- La3 Sc1 Si2 (space group Immm): r2SCAN CIE 1976 lightness 75, a* 3, color parameter b* 3, C* 4
- In9 Pt13 (space group C2/m): r2SCAN stiffness coefficient c11 277 GPa, stiffness coefficient c12 113 GPa, stiffness coefficient c13 120 GPa, stiffness coefficient c22 238 GPa, stiffness coefficient c23 147 GPa, stiffness coefficient c33 238 GPa
- La2CoPtO6 (space group P21/c), at 300 K: r2SCAN+U cubic-to-harmonic force ratio in percent at classical thermal displacements 17, 100 × τ_4ph⁻¹/τ_total⁻¹ for heat-carrying modes 6, tunnelling contribution as a percentage of thermal conductivity 8
- Bi2 Ga1 Rb3 (space group Ibam): r2SCAN+rVV10 shifted to the HSE06 gap n (E ∥ a, λ = 589 nm) 3.25, refractive index for 589 nm light polarised parallel to the b-axis 2.52, refractive index n in the crystallographic c direction at λ = 589 nm 3.50
- Ba1 O6 V2 (space group C2/m): r2SCAN electron effective mass along [010] 6.4 m0, electron effective mass m_e* at 28° from the (001) normal 26 m0
- MnFe2 (space group Immm): r2SCAN average atomic basin volume of manganese from Bader analysis 11.9 Å3, average atomic basin volume of iron from Bader analysis 12.8 Å3
- hexagonal MoTe2 (0001) contacted by trigonal Ta2C (0001): r2SCAN+rVV10 with HSE06 band edges (remark: this method failed a lab check: a barrier's change between two metals on one substrate) n-type Schottky barrier 0.411 eV, p-type Schottky barrier 0.798 eV
- Cu2 S3 Sn1 (space group Immm): r2SCAN theoretical density 5.607 g/cc, mean nearest-neighbour (NN) spacing 2.509 Å, lattice constant a 3.610 Å, unit-cell edge length b 5.225 Å, c 10.74 Å, average nearest-neighbor distance at the 6-coordinate Cu site 2.538 Å [experimental value: Cu2 S3 Sn1 (cubic, F-43m): density = 4.68 g/cm³ (experimental, not X-ray)]
- F6 I1 Tl1 (space group R-3m), in the CsIF6 lattice: PBEsol CBM effective mass 1.33 m0
- Sb3 Sc10 Si3 (space group P-62m): r2SCAN CIE 1976 lightness 73, a* 1, color parameter b* 5, C* 5
- Co4 Ga2 Sc1 Ta1 (space group P-6m2): MACE-MPA-0 (machine-learned potential) c44 59.44 GPa, Poisson's ratio (Hill) 0.326, longitudinal wave velocity of the polycrystalline aggregate 5.112 km/s, polycrystalline transverse sound velocity 2.598 km/s, elastic Debye temperature θ_D 359.5 K
- Ni4 Sc3 Si4 (space group Immm): r2SCAN rms displacement of Si along the a axis at 298 K 0.065 Å, rms vibrational amplitude of Si in the b direction at 298 K 0.069 Å, √⟨u_c²⟩ of Si at 298 K 0.067 Å
- Ca3 Ga1 Ni8 (space group R3m): r2SCAN incompressibility 113 GPa
- α-cristobalite GeO2 (space group P41212), +3% biaxial strain in the (110) plane, other dimensions held: r2SCAN+D3(BJ)-ATM static dielectric constant κ 5 [experimental value: unstrained GeO2 (P42/mnm): static permittivity = 14.5 (single crystal, in the basal plane, infrared reflectance)]
- Al4 Dy1 Ni1 (space group Cmcm): r2SCAN current spin polarization (I_maj − I_min)/(I_maj + I_min) 0.00 %, smallest principal plasma frequency 2.95 eV, max. eigenvalue of the ω_p tensor 5.18 eV, ρλ product 16.7 10⁻¹⁶ Ω m², best-axis ρλ product 12.3 10⁻¹⁶ Ω m², ρ_0λ along the worst transport axis 32.9 10⁻¹⁶ Ω m²
- La5Rh2Sn (space group I4/mcm): r2SCAN orbital-resolved DOS at E_F for La 5d (eV⁻¹ per La atom) 0.87, orbital-resolved DOS at E_F for La 4f (eV⁻¹ per La atom) 0.082, orbital-resolved DOS at E_F for Rh 4d (eV⁻¹ per Rh atom) 0.25, orbital-resolved DOS at E_F for Sn 5s (eV⁻¹ per Sn atom) 0.024, orbital-resolved DOS at E_F for Sn 5p (eV⁻¹ per Sn atom) 0.31
- LaY2Mg3Pt3 (space group Amm2): r2SCAN mean atomic volume 22 Å³/atom
- Cl6 Mn1 Pb1 Tl1 (space group P1): r2SCAN+U+rVV10 CBM effective mass 3.20 m0
- Cd0.125Mg0.875Se/InAs interface, (110) orientation, at the in-plane lattice constant of InAs: HSE06 with spin–orbit coupling VBM of Cd0.125Mg0.875Se relative to InAs -1.558 eV, computed bandgap of Cd0.125Mg0.875Se 2.921 eV, computed bandgap of InAs 0.300 eV
- O8 P2 Pb1 Th1 (space group P-1): r2SCAN closest P–O contact distance 1.53 Å, closest Th–O contact distance 2.40 Å, closest Pb–O contact distance 2.51 Å
- GdYCu2O4 (space group R-3m): r2SCAN mean atomic volume 16 Å³/atom
- Ge1 Se2 (space group Fdd2): r2SCAN with spin–orbit coupling (remark: The holes are so heavy that they may hop rather than move in bands, which the calculation assumes) ratio of a-axis electrical conductivity to relaxation time at 900 K without doping 0.00019 ×10¹⁸ per Ω m s, undoped electrical conductivity over relaxation time along the b axis at 900 K 0.00013 ×10¹⁸ per Ω m s, σ_cc/τ at zero doping and T = 900 K 0.00011 ×10¹⁸ per Ω m s
- TiTa2MoO6 (space group R3): r2SCAN magnetization M 0.2 μ_B/atom
- C2H8AsNO6 (space group P21/c): r2SCAN+rVV10 n(C 2p) per atom summed over filled states 2.3, carbon 2p band centre (filled states only, valence band top at zero) -5.07 eV, n(H 1s) per atom summed over filled states 0.5, hydrogen 1s band centre (filled states only, valence band top at zero) -6.03 eV, n(As 4s) per atom summed over filled states 0.6, arsenic 4s band centre (filled states only, valence band top at zero) -8.86 eV
- Ca1 Li2 O4 Si1 (space group I-42m), for T = 300 K: r2SCAN lattice thermal conductivity κ_L in the a direction 8.9 W/m-K, b-direction phonon thermal conductivity k_ph 8.9 W/m-K, lattice thermal conductivity along the c axis 5.9 W/m-K
- melt-quenched amorphous O-In-Ga-Zn (14.3 at.% In, 14.3 at.% Ga and 14.3 at.% Zn, balance O), Ir(In): HSE06 (remark: this method missed its lab check; a learned potential made the glass; often inside a band) trap level σ over sites (vertical transition +1 → 0, energies from E_v) 0.26 eV
- Hf1 Ru5 Si2 Zr2 (space group P4/mbm): r2SCAN density of states at the Fermi level 0.19 per eV per atom
- Ag6 Al1 Zn1 (space group P4/mmm): r2SCAN n(Ag 4d) per atom summed over filled states 9.8, centroid of the occupied Ag 4d PDOS (E_F = 0) -5.18 eV, n(Zn 3d) per atom summed over filled states 10, centroid of the occupied Zn 3d PDOS (E_F = 0) -7.70 eV, n(Al 3p) per atom summed over filled states 2.7, centroid of the occupied Al 3p PDOS (E_F = 0) -3.51 eV
- B2 In1 Sc2 (space group Cmmm): r2SCAN nearest-neighbour B–B distance 1.77 Å, closest Sc–B contact distance 2.47 Å, closest In–B contact distance 2.77 Å
- In1 Pu2 Rh2 (space group P4/mbm), ε_[100] = +1.6%, uniaxial: PBEsol computed VBM–CBM gap 0.0 eV
- Cd1 Cl5 Cs3 (space group I4/mcm), (110) slab, terminated by CsCl2 over Cs2Cd2Cl4, from the bulk band edges: HSE06 valence band maximum below the vacuum level 6.7 eV
- F8 Hg2 Pd1 (space group C2/m): r2SCAN energy above the ground-state hull 5 meV atom⁻¹, cohesion energy 2.65 eV atom⁻¹, theoretical density 7.20 g/cc, ΔH_f (incl. SOC) -1.544 eV atom⁻¹